First-principles data

compound; space group; system; functional; remark; result; experiment
tetragonal BiOCl; P4/nmm; sulfur at the chlorine position, optimal growth conditions for forming the defect; r²SCAN+rVV10 with HSE06 band edges; further charges may be stable; midgap formation energy 0.97 eV; -
RbIrF6; R-3m; -; r²SCAN; -; absolute local spin moment on Ir including SOC 0.77 μ_B; -
orthorhombic Ir3Si4 (100)/orthorhombic V3B4 (001); -; -; r²SCAN+rVV10; -; "work of interfacial separation 4.73 J/m^2; shortest nearest-neighbor distance across the interface 2.06 Å; contact potential 0.458 eV"; -
Bi4Se3S3; Pmc2_1; -; r²SCAN+rVV10; -; "pressure coefficient of the highest-frequency mode 2.1 cm-1/GPa; Gruneisen parameter of the highest phonon mode 0.25; minimum phonon Gruneisen parameter with a low-frequency cutoff of 50 cm-1 -0.3; K 33 GPa"; -
WMgSe4; C2/c; -; r²SCAN+rVV10; -; calculated smallest direct gap 0.360 eV; -
L12 PtNi3; -; -; r²SCAN; "has imaginary modes; without LO-TO splitting"; maximum zone-center phonon frequency (no LO-TO splitting) 259 cm^-1; -
ZrRuSe; F-43m; -; SCAN+rVV10; -; volume per atom 18.5 Å^3/atom; -
β-Ga2O3; C2/m; Ce on Ga's site, site 4i at 0.34 0 0.19, in the growth that favours it most; r²SCAN with HSE06 band edges; further charges may be stable; midgap formation energy 0.77 eV; -
WC-type MoP; -; biaxially strained by +0.5% in the (0001) plane; LDA; -; calculated bandgap energy 0.00 eV; unstrained MoP (P-6m2): band gap 0 eV (a metal, no gap)
CoGa4; Im-3m; (100) surface, ending in half a plane of Ga over Co; r²SCAN; -; vacuum work function 3.49 eV; -
AuRb3Te2; R-3c; -; r²SCAN+rVV10; -; "hole effective mass in the ab plane 19 mₑ; m*h,∥c 3.5 mₑ"; -
C16H24MnN6O10S4; P-1; -; HSE06; -; calculated bandgap energy 3.46 eV; -